compound; symmetry; case; functional; remark; total (electronic + ionic) dielectric constant; experimental value
BiAlB2O6; R-3, rhombohedral; -; r²SCAN; -; 16.8; -
LiTaIrAl; F-43m; at 8 GPa; PBEsol; doubtful; 31.6; -
TbAgTe2; P-421m; -; r2SCAN and r2SCAN+rVV10; -; 17.8; -
AlGaZnSe4; I-4, tetragonal; -; r²SCAN; -; 9.1; -
orthorhombic-II zirconium dioxide; -; -; PBEsol; -; 26.8; ZrO2 (phase not stated): static permittivity = 25 (gate dielectric)
Zn2SiO4 (zinc silicate); Fd-3m, cubic; -; r²SCAN; -; 11.4; Zn2SiO4 (willemite, R-3): static permittivity = 6.6 (ceramic, microwave frequency)
NaCl-type barium oxide; -; -; r²SCAN; doubtful: two programs disagree under PBEsol; 59.2; static permittivity = 34 (dielectric measurement up to radio frequencies)
HgAg2GeSeS3; Cm, monoclinic; -; r²SCAN; -; 14.8; -
BiBaAsO6; P312, trigonal; -; r²SCAN; -; 11.6; -
Al2MgSeS3; Cm, monoclinic; -; r²SCAN; -; 7.0; -
RuO2 (ruthenium(IV) oxide); P21/c, monoclinic; -; PBEsol+U; -; 31.9; -
Sn2Ca3O7; Cmc21, orthorhombic; -; r²SCAN; -; 13.5; -
CdZnGeSe4; I-4, tetragonal; -; r²SCAN; -; 9.6; -
Rb2SiH6; Fm-3m, cubic; -; PBEsol; -; 5.9; -
GaAl2Sb3; Cc; -; r2SCAN and r2SCAN+rVV10; -; 12.7; -
Bi3O2Se3; I4/mmm, tetragonal; -; r2SCAN and r2SCAN+rVV10; has imaginary modes; 116.0; -